Calculated properties

chalcopyrite ZnSiP2 by HSEsol → computed band gap E_g 1.9 eV [lab value: band gap = 2.1 eV (chalcopyrite, earlier experiments on single crystals)]
Mg5SrBr12 (C2/m) by hybrid DFT (HSE06) → computed band gap E_g 5.4 eV
Cu2Cd0.917Zn0.083GeSe4 (I-42m), random alloy by hybrid DFT (HSE06) → computed band gap E_g 0.8 eV
RhBiO3 (Cmcm) by DFT (r2SCAN) → computed band gap E_g 0.8 eV [lab value: RhBiO3 (Pnma): band gap = 1.3 eV (powder, diffuse reflectance)]
GaHg2CuSe4 (I-42m) by hybrid DFT (HSE06) → computed band gap E_g 0.5 eV
AgCdCl4 (P21/c) by hybrid DFT (HSE06) → computed band gap E_g 1.5 eV
Ca6Ge2NF (Fm-3m) by GW (G0W0 from r²SCAN) → computed band gap E_g 1.0 eV
PbTcNa2 (P3m1) by DFT (r2SCAN) → computed band gap E_g 0.0 eV
V2Zr2CN3 (Pm) by HISS → computed band gap E_g 0.0 eV
Pd6Y2P (Fm-3m) by DFT (r2SCAN) → computed band gap E_g 0.0 eV
RbCuC2 (P42/mmc) by LC-ωPBE → computed band gap E_g 8.1 eV
GeS2 (I-42d) by hybrid DFT (HSE06) → computed band gap E_g 3.7 eV [lab value: GeS2 (amorphous): optical gap = 3.15 eV]